Simulation summary

Boltzmann equation in the hybrid HSE06 predicts that Ba2CuMoO6 [I4/mmm] (remark: without scattering by spins) has a highest-to-lowest directional ratio of lattice thermal conductivity κ_l at 300 K obtained by solving the BTE with HSE06 of 1.83, a smallest eigenvalue of κ_lat (HSE06, phonon BTE, T = 300 K) of 2.75 W/(m K) and an average lattice thermal conductivity at 300 K (HSE06) of 4.27 W/(m K).

DFT-r2SCAN gives FePdPtZn [I-4m2] a N_3d(E_F) of Fe in states/(eV·Fe atom) of 0.57, a N_4d(E_F) of Pd in states/(eV·Pd atom) of 0.21, a N_5d(E_F) of Pt in states/(eV·Pt atom) of 0.18 and a N_3d(E_F) of Zn in states/(eV·Zn atom) of 0.006.

r2SCAN+rVV10 gives VMo2O8 [C2/m] a cell volume per atom of 12.9 Å3/atom.

TM gives MgAg2GeS4 [I-42m] a formation energy from the elements of -0.51 eV atom⁻¹.

DFT-r2SCAN gives CaCu4P2 [R-3m] a formation energy from the elements of -0.48 eV atom⁻¹.

DFT-r2SCAN gives Sc3SbSe2 [R-3m] a G of 48 GPa and an E-modulus of 120 GPa.

DFT-r2SCAN gives Li2RuNbO6 [P2/c] a maximum local magnetic moment of 1.46 μ_B, a saturation magnetization of 0.00 T and an energy of the lowest non-ferromagnetic order relative to the ferromagnetic state of -85 meV per magnetic atom.

DD-RSH-CAM predicts that a P dopant on a Si site in La2Si2O7 [P1] (1a (0.46, 0.87, 0.05)) has a transition level (+1/-1) above E_v of 6.36 eV and a transition level (+1/-1) below E_c of 1.50 eV.

DFT-HSE06 predicts that Na16In4SnTe12 [I23] has a cell volume per atom of 31.1 Å3/atom.

r2SCAN+rVV10 shifted to the HSE06 gap gives Li4Pa3Se8 [R-3m] a calculated excess of the optical onset over the energy gap of 0.04 eV, a lowest photon energy with direct absorption coefficient α_dir ≥ 10 μm⁻¹ of 4.18 eV, an optical absorption coefficient for vertical transitions at a wavelength of 589 nm of 1.0 per μm and an ideal solar cell efficiency for a 0.5 μm thick absorber with direct absorption only of 18.5 %.

DFT-r2SCAN predicts that BaAu2P4 [Fddd] (at 300 K) has a median speed of heat-carrying phonons along the highest-κ direction of 1.6 km s⁻¹ and a median relaxation time of heat-carrying phonons along the highest-κ direction of 4.7 ps.

DFT-r2SCAN predicts that Li16FeTi6NbSi8O39(O2) [Pm] has a cell volume per atom of 10.1 Å3/atom.

r2SCAN+DMFT at 600 K with a fixed double counting, paramagnetic gives YFe5P3 [Pnma] (double counting: fixed, bands: r2scan, kelvin: 600) a paramagnetic DMFT band gap of 0.0 eV, a largest long-time local moment (z component, paramagnetic DMFT) of 1.01 μ_B and a largest instantaneous local magnetic moment along one axis from DMFT of 2.03 μ_B.

r2SCAN+rVV10 gives KLiInBr3 [P2_1/m] a b-axis hole mass m_h,b of 5.3 m_0, a hole effective mass at 7° from [101] of 9.1 m_0 and a hole effective mass at 7° from [10−1] of 39 m_0.

DFT-r2SCAN predicts that LaIrCuIn5 [Imm2] has a modulus of the copper nuclear quadrupole coupling e²Qq/h of 8.14 MHz and a highest pure quadrupole resonance frequency of copper of 4.17 MHz.

r2SCAN+U predicts that Bi2Fe2O7 [Fd-3m] (remark: has imaginary modes; may be too low, without LO-TO splitting) has a phonon cut-off frequency ν_max of 528 cm-1.

r2SCAN+rVV10 gives C18H12CoN2S2 [P2_1/c] a cell volume per atom of 9.7 Å3/atom. Experiment gives it a volume of 10.09 Å³/atom (192 K, diffraction).

DFT-r2SCAN predicts that WO3 [P2_1/c] has an elastic tensor component C46 of 2.7 GPa.

r2SCAN with HSE06 band edges predicts that a Li dopant on a Zn site in BeZnSi2As4 [I-4] has an acceptor level (0/-1) above E_v of 0.05 eV and an acceptor level (0/-1) below E_c of 1.71 eV.

DFT-r2SCAN predicts that Sr2Sb2O2Se3 [C2/m] has an elastic tensor component C46 of -1.6 GPa.

DFT-r2SCAN predicts that Ca2Pt7Al12 [P-6] has an average Bader charge of Ca of 1.43 e, an average Bader charge of Pt of -3.63 e and an average Bader charge of Al of 1.88 e.

r2SCAN+U gives Ba3CoRu2O9(001) [Cmcm] (terminated by half a plane of Co over BaO3, from the bulk band edges) an E_vac − E_CBM of 3.29 eV.

r2SCAN+rVV10 gives CdBe4Te5 [I-4] a formation energy from the elements of -0.45 eV atom⁻¹.

DFT-HSE06 gives RhPt3(100) [I4/mmm] (9.7 Å thick film) (remark: doubtful: it includes the strain energy of another functional's geometry) a surface energy of 2.17 J/m².